Values from experiment

Experiments find that UPSe (P4/nmm, 6 atoms per cell, diffraction) has a unit cell volume of 127.8 Å³.